Q: What does DFT (r2SCAN) give for Y3RhGe3 (C2/m)?
A: The ω_p is 2.27 eV, the v_F,rms is 3.03 ×10⁵ m/s, the resistivity–mean free path product (ρλ) is 31.0 ×10⁻¹⁶ Ω m², the minimum plasma frequency is 2.10 eV, the Drude plasma energy (maximum over directions) is 2.54 eV and the best-axis ρλ is 25.3 ×10⁻¹⁶ Ω m².

Q: What does r²SCAN+U give for RhCo5O8 (#166) (at 300 K)?
A: The force from third-order IFCs as % of that from second-order IFCs at classical thermal displacements is 14, the Γ_4ph as a percentage of Γ_total for heat-carrying phonons is 4 and the wave-like tunneling share of κ_L in percent is 1.

Task: estimate the r²SCAN+rVV10 and r²SCAN result for Ca2BaTe3 (#164).
Answer: frequency ω of the strongest infrared-active mode 152 cm^-1, highest infrared intensity among the vibrational modes 839 km/mol, total IR intensity 1369 km/mol and highest longitudinal-optic (LO) polar mode frequency 211 cm^-1

Task: estimate the hybrid DFT (HSE06) result for a complex of magnesium on the hafnium site and lanthanum on the hafnium site (Mg_Hf–La_Hf) in monoclinic HfO2 (remark: the host may rearrange around La_Hf–Mg_Hf(+2); the host may rearrange around La_Hf–Mg_Hf(0)).
Answer: transition level ε(2+/0) measured from the VBM 0.19 eV and transition level ε(2+/0) measured down from the CBM 5.50 eV

Q: What does DFT (r2SCAN) give for GaIrFe2 (#123)?
A: The EFG tensor eigenvalue V_zz for Fe is -6.21 ×10²¹ V/m², the EFG asymmetry parameter η at the Fe site is 0.22, the EFG tensor eigenvalue V_zz for Ga is 3.42 ×10²¹ V/m², the EFG asymmetry parameter η at the Ga site is 0.00, the absolute value of the nuclear quadrupole coupling constant of gallium is 14.2 MHz and the highest Ga NQR frequency is 7.08 MHz.

Task: estimate the r²SCAN+U result for Sr3VB3O9 (#148) (at 600 K).
Answer: force from third-order IFCs as % of that from second-order IFCs at classical thermal displacements 19, Γ_4ph as a percentage of Γ_total for heat-carrying phonons 9 and wave-like tunneling share of κ_L in percent 42

Task: estimate the r²SCAN-L result for ZrHf2N4 (#12).
Answer: ΔH_mix relative to Hf3N4 (C2/m) and Zr3N4 (C2/m) 3.922 meV/atom

Q: What does hybrid DFT (HSE06) give for diffusion of interstitial zinc in fluorite-type CaF2 (charge state +2)?
A: The three-dimensional migration energy is 2.00 eV.

Task: estimate the r²SCAN+rVV10 result for ScAlN2(100) [wurtzite (11-20)] covered by Cs2HgO2(110).
Answer: work per unit area to separate the interface into two free surfaces 1.28 J/m2, shortest film–substrate distance 1.88 Å and interface dipole potential -3.49 eV

Task: estimate the DFT (r2SCAN) result for Ti4Ni2O (Fd-3m).
Answer: unit-cell parameter a 11.283 Å
Experiment gives it a = 11.328 Å (X-ray and neutron powder diffraction).

Q: What does DFT (r2SCAN) give for MgAu2Zn6 (C2/m)?
A: The elastic tensor component C11 is 99.0 GPa, the elastic tensor component C12 is 90.5 GPa, the elastic tensor component C13 is 63.4 GPa, the elastic tensor component C22 is 164 GPa, the elastic tensor component C23 is 69.6 GPa and the elastic tensor component C33 is 119 GPa.

Task: estimate the G0W0@r²SCAN result for GeSi2H4 (#14) (start: r²SCAN).
Answer: minimum direct band gap E_g (G0W0 on r2SCAN) 3.21 eV and energy difference between the lowest direct and fundamental quasiparticle gaps (G₀W₀, r²SCAN starting point) 0.04 eV

Task: estimate the BEEF-vdW result for Au substituting for Pb in PbZrO3 (Imma) (1 in 8) (remark: doubtful: the moment doesn't fit the electron count, so bands are partly filled on this k-mesh).
Answer: total spin magnetic moment of the cell 0.787 μB and maximum local spin moment 0.209 μB

Q: What does r²SCANh give for Al2MgO4 (#63) (+1% uniaxial strain along [001], other dimensions held)?
A: The computed lowest direct band-gap energy E_dir is 6.952 eV.

Task: estimate the r²SCAN+D3(BJ) result for cyclododecasulfur (S).
Answer: m_e* 0.90 m_0

Task: estimate the hybrid DFT (HSE06) result for CuInSiS4 (I-4) (+1% biaxial strain in the (001) plane, other dimensions held).
Answer: computed E_g 2.6 eV

Q: What does DFT (r2SCAN) give for In2Ni2Sc (#164)?
A: The wavelength at the reflectance minimum is 520 nm and the R_min at the reflectivity dip is 43 %.

Task: estimate the BEEF-vdW result for Pt9MnTa2 (#123).
Answer: ΔE_f -0.6 eV per atom

Task: estimate the HSEsol result for VNbLa2O8 (#119).
Answer: computed E_g 4.9 eV

Task: estimate the r²SCAN shifted to the HSE06 gap result for Ca2Si5N8 (#4).
Answer: optical absorption edge at 1 μm⁻¹ (direct transitions only) 4.89 eV, computed absorption edge offset above E_g 0.34 eV, optical absorption edge at 10 μm⁻¹ (direct transitions only) 5.49 eV, α_direct at λ = 589 nm 0.00 per μm and η_max of an ideal 0.5 μm thick solar cell (direct transitions only) 0.0 %

Task: estimate the r²SCAN+rVV10 result for chalcopyrite CdGeP2(211) surface (#122).
Answer: surface energy 0.9 J/m2

Task: estimate the DFT (PBEsol) result for chalcopyrite AgGaS2 (I-42d).
Answer: lowest zone-center optical phonon frequency (negative if imaginary) 34.93 cm^-1

Q: What does r²SCAN+rVV10 give for CdBi2F12 (#2)?
A: The ΔE_f is -2.1 eV per atom.

Task: estimate the r²SCAN and r²SCAN+rVV10 result for BeZn3Te4 (#121) (remark: signs depend on the cell's orientation).
Answer: electro-optic coefficient r63 2.56 pm/V and electro-optic coefficient r41 2.55 pm/V

Task: estimate the DFT (PBEsol) result for Zn2Au2Pb3P4 (#164).
Answer: DOS near E_F (about ±0.4 eV) 0.195 states/eV per atom

Q: What does r²SCAN+rVV10 give for Au3K2FrSb2 (#166)?
A: The distance between the nearest gold and antimony atoms is 2.67 Å, the smallest potassium–potassium separation d_min is 3.46 Å and the distance between the nearest francium and antimony atoms is 4.03 Å.

Task: estimate the r²SCAN+U result for NbTiSr2O6 (#123).
Answer: volume-normalized absorption cross section of a small nanosphere in water (400–700 nm) 1.0 μm²/μm³ and volume-normalized absorption cross section of a small nanosphere in water (700–1350 nm) 35 μm²/μm³

Task: estimate the r²SCAN+U result for VC2O6 (#14).
Answer: energy above the convex hull 53 meV/atom and mass density 2.89 g/cc

Task: estimate the r²SCAN+rVV10 result for AgP2F12 (#2).
Answer: average Ag Bader charge 1.37 e, average P Bader charge 3.98 e and average F Bader charge -0.78 e

Task: estimate the DFT (r2SCAN) result for the (30-31) surface of hexagonal Mn3Ge (P63/mmc).
Answer: surface energy 1.3 J/m2

Q: What does r²SCAN+rVV10 give for ZnC4N2S4O8F12 (#14)?
A: The elastic tensor component C44 is 8.6 GPa, the elastic tensor component C55 is 8.4 GPa, the elastic tensor component C66 is 10.9 GPa, the elastic tensor component C15 is 2.9 GPa, the elastic tensor component C25 is 0.1 GPa and the elastic tensor component C35 is 1.2 GPa.

Q: What does r²SCAN+rVV10 give for CuNaRb2Cl6 (#225)?
A: The mean-field transition temperature T_MF is 51 K, the asymptotic Curie temperature is -154 K, the magnon energy bandwidth is 27 meV and the maximum spin-wave velocity is 20 km/s.